DFT results

[LDA] CuBC4N4 (space group P-43m), Zn-on-N substitution (Zn_N), 1 in 16 (remark: doubtful: it includes the strain energy of another functional's geometry): substitution energy = 5.99 eV
[r2SCAN] Ti4CBi2N (space group P-3m1): plasma frequency = 4.86 eV, rms Fermi velocity = 4.65 ×10⁵ m/s, resistivity times mean free path = 10.9 ×10⁻¹⁶ Ω m², lowest plasma frequency = 3.20 eV, highest plasma frequency = 5.50 eV, resistivity times mean free path along best axis = 8.47 ×10⁻¹⁶ Ω m²
[r2SCAN+rVV10 with HSE06 band edges] film of monoclinic Ta2Se3(10-1) on ferroelectric orthorhombic HfO2(100), coincidence cell 2 (remark: this method failed a lab check: a barrier's change between two metals on one substrate): electron barrier = 2.19 eV, hole barrier = 3.85 eV
[r2SCAN] Ca4CuAuN2 (space group Amm2): reflectance (450 nm) = 45 %, reflectance (550 nm) = 40 %, reflectance (633 nm) = 46 %, reflectance (650 nm) = 47 %
[r2SCAN+U] Ca4Fe9O17 (space group P1): electron effective mass = 3.70 m_e
[r2SCAN-L] Na2ZnSiS2Se2 (space group Fmm2): calculated band gap = 1.40 eV
[r2SCAN] Ba3SrRhO6 (space group R-3c): elastic constant (C11) = 148 GPa, elastic constant (C12) = 71.7 GPa, elastic constant (C13) = 59.4 GPa, elastic constant (C33) = 194 GPa, elastic constant (C44) = 43.0 GPa, elastic constant (C14) = -2.1 GPa
[r2SCAN] BaPd2P2 (space group P4/mmm): elastic constant (C11) = 154 GPa, elastic constant (C12) = 25.4 GPa, elastic constant (C13) = 38.7 GPa, elastic constant (C33) = 93.0 GPa, elastic constant (C44) = 27.4 GPa, elastic constant (C66) = 22.5 GPa
[r2SCANh] ZnTiMoO6 (space group R3): magnetic moment = 0.00 μB/atom
[r2SCAN] SrHfSnS5 (space group Imma): magnetic moment = 0.00 μB/atom
[HSE06] Mg4NiO5 (space group C2/m), (100)-oriented surface, 8.6 Å film: magnetic moment = 0.20 μB/atom
[r2SCAN] MnCoGa (space group P-3m1): volume = 12.7 Å³/atom
[BEEF-vdW] magnetite (Fe3O4) (space group Fd-3m) (remark: without LO-TO splitting): highest zone-center phonon = 594 cm-1 [measured: highest zone-centre phonon = 670 cm⁻¹ (cubic spinel (above Verwey transition), single crystal, 150 K, polarized Raman scattering)]
[r2SCAN] MgRhPtAl (space group F-43m): nearest neighbours (Mg–Pt) = 2.64 Å, nearest neighbours (Mg–Rh) = 2.64 Å, nearest neighbours (Rh–Al) = 2.64 Å
[r2SCAN] MnRuAs4 (space group P2/m): volume = 17.1 Å³/atom
[MS-B86bl] Cr2Mn3Al (space group P4/mmm): density of states within about 0.2 eV of the Fermi level = 0.464 states/eV per atom